- VPH11C2N2O3F3 (P212121, 92 atoms per cell, 293 K, diffraction): unit cell volume (experimental) 785.2 Å³, or 8.53 Å³ per atom
- Mg2SiO4 (ringwoodite (γ), Fd-3m, Z = 8, single crystal, hydrous, 0.74 wt% H2O): unit cell volume (experimental) 525.3 Å³, or 9.38 Å³ per atom
- Sr3AlO4F (I4/mcm, 36 atoms per cell): unit cell volume (experimental) 512.6 Å³, or 14.24 Å³ per atom
- NiO (NaCl type (B1), Fm-3m, 8 atoms per cell): unit cell volume (experimental) 72.67 Å³, or 9.08 Å³ per atom
- GaMo4Se8 (R3m, hexagonal axes, Z = 3, 2 K, diffraction): unit cell volume (experimental) 787.4 Å³, or 20.19 Å³ per atom
- K (bcc, Im-3m, 2 atoms per cell, 298 K): unit cell volume (experimental) 152.6 Å³, or 76.31 Å³ per atom
- Ta5Si3 (tetragonal, second form, I4/mcm, 32 atoms per cell): unit cell volume (experimental) 501.1 Å³, or 15.66 Å³ per atom
- HfPtAl (P-62c, Z = 6, polycrystal, X-ray powder diffraction): unit cell volume (experimental) 309.9 Å³, or 17.22 Å³ per atom
- NaCrSi2O6 (C2/c, Z = 4, diffraction): unit cell volume (experimental) 418.8 Å³, or 10.47 Å³ per atom
- KAuSe2 (P4/mbm, Z = 2, diffraction): unit cell volume (experimental) 217.2 Å³, or 27.16 Å³ per atom
- ZrCo2 (MgCu2 type, Fd-3m, 24 atoms per cell): unit cell volume (experimental) 334.3 Å³, or 13.93 Å³ per atom
- Sm2Ir2O7 (pyrochlore, Fd-3m, 88 atoms per cell): unit cell volume (experimental) 1098 Å³, or 12.48 Å³ per atom